DFT results

iridium disulfide (IrS2) in #62 was studied in revPBE+D3, where its volume per atom equals 16 Å³ per atom. Experimentally, IrS2 (Pnma) has a volume of 16.54 Å³/atom (diffraction).